First-principles data

[r2SCAN] Zn5S3F4 (space group P-4m2): r2SCAN high-frequency relative permittivity = 3.81
[PBEsol] Mg2La4IrRh5Ga8 (space group Fmm2): calculated electronic band gap = 0.00 eV
[r²SCAN with HSE06 band edges] AgPS (space group Pnma), N substitutional on S, in the growth limit that most favours this defect: formation energy at the VBM for charge state 0 = 2.55 eV, formation energy at the VBM for charge state -1 = 2.60 eV
[r²SCAN+rVV10] Ba5In4Te4S7 (space group Imm2), T/K = 300: cubic force at classical thermal amplitudes (% of harmonic) = 20, percentage contribution of four-phonon processes to the scattering of heat-carrying phonons = 12, wave-like tunneling share of κL in percent = 8
[r²SCAN shifted to the HSE06 gap] Eu3RuO7 (space group Cmcm): calculated absorption threshold measured from the band-gap energy = 0.03 eV, absorption threshold for vertical transitions at α = 10 μm⁻¹ = 2.50 eV, direct-transition absorption coefficient α(589 nm) = 0.00 per μm, photovoltaic efficiency limit of a 0.5 μm film from direct optical transitions = 14.2 %
[r²SCAN+rVV10] ferric selenite (Fe2(SeO3)3) (space group P6_3/m): volume = 13.8 Å³/atom; vs experiment: volume = 14.04 Å³/atom (293 K, diffraction)
[r²SCAN+rVV10 with HSE06 band edges] ordered Ga0.875Al0.125Sb (space group F-43m), Mg substitutional on Ga, Wyckoff site 24g, x = 0.0, y = 0.25, z = 0.25, growth conditions minimizing the defect's E_form: defect formation energy at mid-gap = 0.36 eV
[r²SCAN+SOC] Ba5P2O2 (space group Ima2), p-type transport: 600 K Seebeck coefficient when doped to 1e+18 carriers per cubic centimeter = 710 μV/K, 600 K Seebeck coefficient when doped to 1e+19 carriers per cubic centimeter = 512 μV/K, 600 K Seebeck coefficient when doped to 1e+20 carriers per cubic centimeter = 314 μV/K, 600 K Seebeck coefficient when doped to 1e+21 carriers per cubic centimeter = 123 μV/K
[HSE06] Hf2RuAu (space group Fm-3m), on the lattice of Hf2RuCu (remark: without LO-TO splitting): ω_max(Γ) = 161 cm-1
[r²SCAN+U] Ba4Sm2Cu2O9 (space group P-4n2): Cu quadrupolar coupling magnitude = 34.3 MHz, Cu NQR frequency ν_NQR (highest line) = 17.2 MHz
[r²SCAN+rVV10] KLi2AsSe4 (space group I-42m): shortest As–Se distance = 2.32 Å, shortest Li–Se distance = 2.62 Å, shortest K–Se distance = 3.26 Å
[r²SCAN+rVV10] Na3YU2Te6 (space group C2/m): max. atomic-sphere spin moment ms = 2.78 Bohr magnetons
[r²SCAN+SOC] Tl2Ag2PtO6 (space group C2/m): VB spin splitting = 0.00 meV, valence-band spin-splitting coefficient α = 0.00 eV Å, magnitude of the conduction-band spin splitting = 0.00 meV, CB spin-splitting coefficient α = 0.00 eV Å
[r2SCAN] SrAg5In2 (space group Immm): ratio of absorption cross-section to particle volume for a small sphere suspended in water at wavelengths of 400 to 700 nm = 27 μm²/μm³, ratio of absorption cross-section to particle volume for a small sphere suspended in water at wavelengths of 700 to 1350 nm = 3.3 μm²/μm³
[r²SCAN+rVV10] Y3SbS (space group Cmcm): shear modulus of elasticity = 41.5 GPa, elastic modulus (E) = 106 GPa, Poisson's ratio = 0.27, volumetric mass density = 5.46 g/cm^3, bulk modulus = 75.7 GPa, Ranganathan–Ostoja-Starzewski anisotropy index = 0.71
[HSE06] C10H16N6S (space group P-1): calculated minimum direct energy gap = 3.80 eV, bandgap calculated with spin–orbit coupling (SOC) = 3.77 eV
[r2SCAN] strontium cyanate (SrC2O2N2) (space group R3c): formation energy relative to the convex hull = 0.0 meV per atom, energy of cohesion = 5.98 eV/atom, volumetric mass density = 3.32 g/cm^3
[r2SCAN] Rb3Na2MgF9 (space group P-3m1): Js = 0.10 T, spin polarization P at the Fermi energy = -100 %
[r2SCAN] Mg3PdAu2 (space group P4/mmm): electric field gradient Vzz at Pd = 1.42 ×10²¹ V/m², Pd quadrupolar asymmetry parameter ηQ = 0.00, Pd quadrupolar coupling magnitude = 22.7 MHz, Pd NQR frequency ν_NQR (highest line) = 6.82 MHz
[r²SCAN+rVV10] C40H34N4 (space group P-1): Bader volume averaged over C sites = 10.5 Å³, Bader volume averaged over H sites = 6.3 Å³, Bader volume averaged over N sites = 14.2 Å³
[r2SCAN] Hf2Co3Zn (space group R-3m): average partial charge on hafnium by Bader partitioning = 1.34 e, average partial charge on cobalt by Bader partitioning = -0.71 e, average partial charge on zinc by Bader partitioning = -0.55 e
[r²SCAN+rVV10 shifted to the HSE06 gap] C6H8KN5O2 (space group C2/c): absorption threshold for vertical transitions at α = 1 μm⁻¹ = 4.76 eV, calculated absorption threshold measured from the band-gap energy = 0.01 eV, absorption threshold for vertical transitions at α = 10 μm⁻¹ = 4.79 eV, direct-transition absorption coefficient α(589 nm) = 0.00 per μm, photovoltaic efficiency limit of a 0.5 μm film from direct optical transitions = 0.0 %
[r²SCAN+rVV10] amorphous 75HfO2·13SiO2·12GeO2 (remark: a learned potential made the glass): gravimetric density = 7.766 g/cm^3, elastic modulus (E) = 132.959 GPa, average cation coordination number = 5.785, average bond length = 2.029 Å, formation energy per atom (E_form) = -3.369 eV/atom
[HSE06] KBaBiPoO6 (space group P2_1/m): calculated electronic band gap = 0.00 eV